Simulation summary

With r2SCAN+rVV10, we obtain for SrLa2Bi9 in P4/mmm an elastic constant (C11) of 66.7 GPa, an elastic constant (C12) of 49.9 GPa, an elastic constant (C13) of 48.2 GPa, an elastic constant (C33) of 65.8 GPa, an elastic constant (C44) of 22.5 GPa and an elastic constant (C66) of 25.6 GPa.

Calculations on a neutral Zn vacancy (site 1 of 3) in Zr2Zn3Ga3 in Pmmm (32-atom cell, from the pure elements) with PET-MAD-S 1.6 (machine-learned potential) yield a formation energy of 1.3 eV.

With r²SCAN, we obtain for LiMgIrCl6 in P-31c, No. 163 an energy above hull of 31 meV/atom, a cohesive energy of 3.50 eV/atom, a density of 3.81 g/cm³ and a formation energy with spin-orbit coupling of -1.481 eV/atom.

Calculations on Ba2CuTe2F2 in P-4m2, No. 115 with r2SCAN+rVV10 yield a colour CIELAB (L*) of 43, a colour CIELAB (a*) of 12, a colour CIELAB (b*) of -8 and a colour CIELAB (C*) of 15.

Calculations on MgGa6GeAs8 in F-43m with r²SCAN yield a shear modulus of 39 GPa and a Young's modulus of 97 GPa.

In the lab, C6H8N2 (P21/c) at ambient pressure shows a volume of 9.10 Å³/atom (20 K, diffraction). Calculations on C6H8N2 in P21/c (at 1.5 GPa) with PET-MAD-S 1.6+D3(BJ) (machine-learned potential) yield a volume of 8 Å³ per atom.

With r²SCAN, we obtain for Pd8ZnP2 in C2/m, No. 12 an interband ε2 (3 eV) of 10 and an interband ε2 (5 eV) of 6.2.

With r²SCAN, we obtain for Nd3IrO7 in Pm (remark: has imaginary modes; may be too low, without LO-TO splitting) a highest phonon frequency of 694 cm-1.

With r²SCAN, we obtain for Mo as a dilute alloying solute in ordered TiGe0.5Si1.5 in C2221, No. 20 a heat of solution of Mo of -1.22 eV, a heat of solution of Mo at saturation of 0.09 eV and a change of volume by one atom of Mo of -3.0 Å³.

Calculations on C19H18ClNO in P-1, No. 2 with r2SCAN+rVV10 yield a distance to the next valence band of 0.05 eV.

Calculations on NbSe3 in P21/m, No. 11 with r2SCAN+rVV10, Reuss's bound, as under hydrostatic pressure yield a bulk modulus of 41 GPa.

With r2SCAN with HSE06 band edges, we obtain for Ti on the Ga site in GaN (remark: further charges may be stable) a zero phonon line (hole capture at charge 0) of 2.91 eV, a relaxation energy (hole capture at charge 0) of 0.56 eV, a mean phonon energy (hole capture at charge 0) of 79 meV, a lower bound on the Huang Rhys factor (hole capture at charge 0) of 7.1, a classical barrier to nonradiative capture (hole capture at charge 0) of 2.46 eV and an emission peak if radiative (hole capture at charge 0) of 2.35 eV.

With PBEsol+DMFT, we obtain for ScNbMnFe in P42/mmc, No. 131 (biaxially strained by +3% in the (001) plane) a largest lasting moment of a d shell in the paramagnet of 0.841 μB, a largest instantaneous moment of a d shell of 2.058 μB and a mass enhancement of the quasiparticles of 1.720.

With r2SCAN+rVV10, we obtain for Im-3m Fe (110) with a Pm-3m ThRh3 (110) overlayer a work of separation of 4.81 J/m², a shortest distance across of 2.45 Å and a contact potential of -0.718 eV.

Calculations on PtCuAg2 in Pmm2, No. 25 with r²SCAN yield a states at the Fermi level of 0.29 per eV per atom.

With GGA-PBEsol, we obtain for NbCo8 in I4/mmm, No. 139 a density of 9.467 g/cm³, a mean distance to the nearest neighbour of 2.401 Å, a lattice constant a of 7.503 Å, a lattice constant c of 3.517 Å and a mean distance from the Co site to its 12 nearest neighbours of 2.490 Å.

Calculations on Ba2AgIn4Al3 in P-4m2, No. 115 with GGA-PBEsol yield a formation energy of -0.3 eV per atom.

With HSE, we obtain for As on the Ge site complexed with Ga on the Ge site in rutile GeO2 in P42/mnm, No. 136 (remark: shallow levels aren't counted) an only stable charge of 0 e.

Calculations on SrMg2Cu2Ge2 in R-3m, No. 166 with r²SCAN yield a quadrupole coupling size (Mg) of 2.67 MHz, a highest NQR line (Mg) of 0.801 MHz, a field gradient Vzz (Cu) of 5.37 ×10²¹ V/m², a field gradient's asymmetry (Cu) of 0.00, a quadrupole coupling size (Cu) of 28.6 MHz and a highest NQR line (Cu) of 14.3 MHz.

With r2SCAN+rVV10, we obtain for Fm-3m Rb2O(111) on R-3m RbHoO2(0001) a work of separation of 0.162 J/m², a shortest distance across of 3.12 Å and an interface dipole of 0.124 eV.

Calculations on Sr2Fe2OSe2F2 in I4/mmm, No. 139 with r2SCAN shifted to the HSE06 gap yield a refractive index at long wavelengths of 2.12, an electronic permittivity of 4.49, a refractive index at 589 nm of 2.19, a birefringence at long wavelengths of 0.159, a birefringence at 589 nm of 0.203 and a Abbe number of 18.

With r²SCAN, we obtain for Cr23C6 in Fm-3m, No. 225 (remark: without LO-TO splitting) a highest zone-center phonon of 595 cm⁻¹.

With r2SCAN+SOC, we obtain for electrons in the conduction band of SrP in P-62m, No. 189 (remark: The undoped crystal's own electrons and holes change the coefficient by 10 μV/K or more up to 10¹⁸ per cm³ at 900 K, and the second set's often at heavier doping and lower temperature too. Those values hang on the gap, and on giving electrons and holes the same relaxation time. r2SCAN usually makes a gap too narrow. HSE06 gives these bands a gap of 1.12 eV) a Seebeck coefficient at 300 K (doping 1e+18 per cm³) of -416 μV/K, a Seebeck coefficient at 300 K (doping 1e+19 per cm³) of -226 μV/K, a Seebeck coefficient at 300 K (doping 1e+20 per cm³) of -85 μV/K and a Seebeck coefficient at 300 K (doping 1e+21 per cm³) of -44 μV/K.

With r2SCAN+U shifted to the HSE06 gap, we obtain for Li4MnV3O8 in C2/m, No. 12 a refractive index at long wavelengths of 2.12, an electronic permittivity of 4.49, a refractive index at 589 nm of 2.24, a birefringence at long wavelengths of 0.388, a birefringence at 589 nm of 0.557 and an onset of direct absorption at 1 per μm of 2.78 eV.